DFT results

crystal & symmetry & case & experimental value & method & remark & result \\
\hline
wurtzite-stannite Cu₂ZnGeS₄ & Pmn2₁, #31 & tungsten-for-zinc substitution, 1 out of 4 & undoped Cu2ZnGeS4 (orthorhombic, Pmn21): band gap = 2.1 eV & DSH & - & computed largest energy gap near the Fermi level 1.137 eV; computed occupied-unoccupied gap 1.137 eV \\
ScNi₆Al₆ & Immm, #71 & - & - & r2SCAN & - & logarithmic derivative of the magnetic moment with respect to volume 5.80; bulk modulus (K) 156 GPa \\
Fm-3m TaN(100) on P42/nmc ZrO2(001) & - & - & - & r²SCAN+rVV10 & this method failed a lab check: work of separation & work of separation 2.38 J/m2 \\
PbSnSe₂ & - & 2D form, bilayer, 180° twist, Pb on top of Sn & - & rVV10 & - & density of states within about 0.2 eV of the Fermi energy 0.366 states/eV per atom; bilayer E_bind per unit area 0.707 J/m2 \\
Pt₆AgAu & P4/mmm, #123 & biaxial ε∥ = +3%, (001) plane & - & WC & - & density of states within about 0.2 eV of the Fermi energy 0.953 states/eV per atom \\
VNiGe & Pnma, #62 & - & - & PBEsol+DMFT at 600 K with a fixed double counting & - & magnetic-ion PDOS normalized to the total DOS at the poorer DMFT gap edge (0 when the gap is absent or determined by a wide band) 0.00 % \\
Fd-3m MgCu2(111) on P-3m1 CaMg2As2(0001) & - & - & - & r²SCAN+rVV10 & this method failed a lab check: work of separation & work of separation 1.36 J/m2 \\
CaLaOsO₆ & P312, #149 & - & - & r2SCAN & - & magnitude of the Os spin magnetic moment with spin-orbit coupling 0.42 Bohr magnetons; total ms (with SOC) 0.93 μB per formula unit \\
CuSe₂Br₆ & P-1, #2 & - & - & r²SCAN+rVV10 & - & mh* at 5° from [111] 1.2 m_0; hole band mass in a direction inclined at 23° to [100] 3.3 m_0; mh* at 13° from [1−11] 12 m_0 \\
FeNb₃S₆ (10-11) surface & P6₃22, #182 & outermost layer S, subsurface Nb, S, S, Nb, S and Fe and, on the other side, outermost layer S, subsurface Nb, S, S, Nb, S, S, Nb, S and Fe & - & r2SCAN & - & surface energy averaged over both terminations 1.36 J/m2; average isotropic surface stress (positive = tensile) 0.3 N/m \\
B1 CaO & - & - & band gap = 7.0 eV & HSE06 & - & computed energy band gap 5.32 eV \\
CdSe & R3m, #160 & constrained to the CdS lattice & unstrained CdSe (phase not stated): band gap = 1.74 eV (bulk material) & r2SCAN & - & computed energy band gap 1.35 eV \\
Sc2BiSbSe4Te2 & Cm & - & - & rVV10 & - & lowest optical phonon frequency at Γ (imaginary shown as negative) 44.57 1/cm \\
Na8Ga2O7 & P21/c & interstitial Na, in the growth that favours it most & - & r²SCAN with HSE06 band edges & - & ΔEf(q = +1) with the Fermi energy at the VBM -2.27 eV; ΔEf(q = 0) with the Fermi energy at the VBM 1.63 eV \\
Y2WO6 & P42/mnm & at 300 K & - & r2SCAN & - & lattice contribution to the thermal conductivity along a within one grain of size 100 nm 5.6 W/m-K; κL ∥ b (within one 100 nm grain) 5.6 W/m-K; lattice thermal conductivity along the c axis within a single 100 nm grain 4.5 W/m-K \\
I4/mmm In(101) on Immm RbO(011) & - & - & - & r²SCAN+rVV10 & this method failed a lab check: work of separation & work of separation 0.326 J/m2 \\